Computed values

Zr7As2P2 (Imm2)
functional: r2SCAN
energy of formation: -1.19 eV/atom

Mn₅Si₂Al (#139)
functional: rVV10
energy of formation: -0.25 eV/atom

CeFe2H6 (P6/mmm)
functional: r2SCAN
energy of formation: -0.31 eV/atom

SrNb2O5 (P2/m)
functional: r2SCAN
energy of formation: -3.00 eV/atom

CdZnTe2 (P3m1)
functional: vdW-DF-C09
energy of formation: -0.26 eV/atom

W7Ag (C2/m)
functional: SevenNet-0 (machine-learned potential)
energy of formation: 0.24 eV/atom

C₆H₁₇BClN (#4)
functional: r2SCAN+rVV10
energy of formation: -0.25 eV/atom

Li₄ScSbO₆ (#5)
functional: r2SCAN
energy of formation: -2.42 eV/atom

Cr₄TiC₅ (#166)
functional: r2SCAN
energy of formation: -0.17 eV/atom

Ti₄CN (#119)
functional: HSE06
remark: doubtful: it includes the strain energy of another functional's geometry
energy of formation: -1.09 eV/atom

Cu₃ZrSe₄ (#38)
functional: r2SCAN
energy of formation: -0.64 eV/atom

K2NaBiSb2 (Ibam)
functional: r2SCAN+rVV10
energy of formation: -0.46 eV/atom

Hg₂WO₄ (#15)
functional: r2SCAN
energy of formation: -1.50 eV/atom
lab value: Hg2WO4 (phase not stated): formation enthalpy = -958 kJ/mol (298 K)

Ca₂YMgS₄ (#10)
functional: r2SCAN
energy of formation: -2.16 eV/atom

DyPdTl (#189)
functional: r2SCAN
energy of formation: -0.74 eV/atom

orthorhombic SiSe2 (Ibam)
functional: RPBE
remark: it relaxed far from the starting structure
energy of formation: -0.49 eV/atom
lab value: formation enthalpy = -180 kJ/mol (298 K, thermochemical tables)

NaCoPu₂O₈ (#65)
functional: r2SCAN
energy of formation: -2.21 eV/atom

AgZnGaSe₃ (#8)
functional: r2SCAN+rVV10
energy of formation: -0.60 eV/atom

Sr₄BiO₇ (#4)
functional: r2SCAN
energy of formation: -2.34 eV/atom

B₆O (#166)
functional: r2SCAN+rVV10
energy of formation: -0.76 eV/atom

K₃RbCdP₂ (#160)
functional: rSCAN
energy of formation: -0.43 eV/atom

C₁₈H₂₀N₂O₄S₂ (#2)
functional: r2SCAN+rVV10
energy of formation: -0.17 eV/atom

K₅AuO₂At₂ (#55)
functional: r2SCAN+rVV10
energy of formation: -1.33 eV/atom

Cs₃Am₂Cl₈ (#2)
functional: r2SCAN+rVV10
energy of formation: -2.43 eV/atom

CeMn₂GaO₆ (#146)
functional: r2SCAN+U
energy of formation: -2.46 eV/atom

C₈H₁₄N₂O₉Sr (#15)
functional: r2SCAN+rVV10
energy of formation: -0.86 eV/atom

Ta₂NiSe₇ (#12)
functional: r2SCAN+rVV10
energy of formation: -0.70 eV/atom

SrRhNiSb₂ (#129)
functional: WC
remark: doubtful: it includes the strain energy of another functional's geometry
energy of formation: -0.65 eV/atom

RbPrSe₂ (#166)
functional: r2SCAN+rVV10
energy of formation: -2.02 eV/atom

LaIr₂Sn₂ (#139)
functional: r2SCAN
energy of formation: -0.61 eV/atom

Ba₃Y₂S₆ (#139)
functional: r2SCAN
energy of formation: -2.38 eV/atom

B20 RuGe
functional: B3LYP
energy of formation: -0.28 eV/atom